Simulation summary

- SrRu2B2 (Fddd): PBE volume per atom 15.4 A^3/atom
- Ca₄Mn₃O₇ (R3̄m, No. 166): r²SCAN+U volume per atom 12.5 A^3/atom
- Nb₅C₃Te₄ (P3̄m1, No. 164): PBE volume per atom 20.2 A^3/atom
- Al₂AsP (P3m1, No. 156): PBE volume per atom 22.1 A^3/atom
- TcBe₂ (Fd3̄m, No. 227): PBE volume per atom 9.8 A^3/atom
- B₂PSb (R3m, No. 160), under uniaxial strain of -1.5% in the [0001] direction: MACE-MPA-0 (machine-learned potential) volume per atom 15.0 A^3/atom
- BaSrWO₅ (P2₁/m, No. 11): r2SCAN volume per atom 17.4 A^3/atom
- HfZr₂O₆ (P4₂/nmc, No. 137): r2SCAN volume per atom 11.2 A^3/atom
- Mn₂C (Pnnm, No. 58): r2SCAN volume per atom 10.6 A^3/atom
- HgCdAsBr (P2/m, No. 10): r²SCAN+rVV10 volume per atom 29.3 A^3/atom
- TaO (tantalum monoxide) (Pm3̄m, No. 221): PBE volume per atom 12.6 A^3/atom [experimental value: TaO (Fm-3m): volume 10.81 Å³/atom (diffraction)]
- Sc₂AlGaO₆ (R3, No. 146), +1.2% equibiaxial strain in (0001): PET-OMAD-S (machine-learned potential) volume per atom 10.3 A^3/atom
- RbHgSeBr (C222₁, No. 20): r²SCAN+rVV10 volume per atom 31.6 A^3/atom
- ZrAu₄ (I4/m, No. 87): PBE volume per atom 18.4 A^3/atom
- In₃Ta₃O₆(BO₃)₂ (P6̄2m, No. 189): r²SCAN+rVV10 volume per atom 13.3 A^3/atom
- NbMo (P4/nmm), 2 + 2 superlattice: vdW-DF2 volume per atom 17.9 A^3/atom